Simulation summary

| Crystal | Space group | System | Theory | Volume per atom [Å3/atom] | experiment |
|---|---|---|---|---|---|
| CdP2 | Pna21 | -1% uniaxial strain along [010] | PET-OMat-S+D3(BJ) (machine-learned potential) | 22.9 | unstrained CdP2 (Pna21): volume 23.07 Å³/atom (diffraction) |
| CuBiTiS4 | Imma | - | r2SCAN+rVV10 | 20.6 | - |
| Ba3Ti2S7 | I4/mmm | at 1 GPa | r²SCAN | 23.9 | - |
| Sc$_4$SbSe$_2$S | P2/m, no. 10 | - | r²SCAN | 21.0 | - |
| Y$_2$AgHg | Fm$\bar{3}$m, no. 225 | - | r²SCAN | 24.6 | - |
| Y2Sc2BCl5 | C2/m | - | r²SCAN | 23.2 | - |
| LaAuS$_2$ | Pnnm, no. 58 | - | HSE | 25.8 | - |
| BaLuO$_6$Br | P312, no. 149 | P = 6 GPa | PBEsol+D3 | 14.5 | - |
| InBiTe$_2$ | R3m, no. 160 | - | GGA-PBEsol | 33.1 | - |
| LiPb$_2$B$_5$O$_{10}$ | P2$_1$/m, no. 11 | - | r²SCAN | 11.3 | - |
| ordered Y$_2$In$_{0.5}$Al$_{0.5}$ | P$\bar{6}$m2, no. 187 | - | HSE | 27.7 | - |
| C$_4$H$_{10}$O | P1, no. 1 | - | LDA | 6.6 | volume 7.99 Å³/atom (110 K, diffraction) |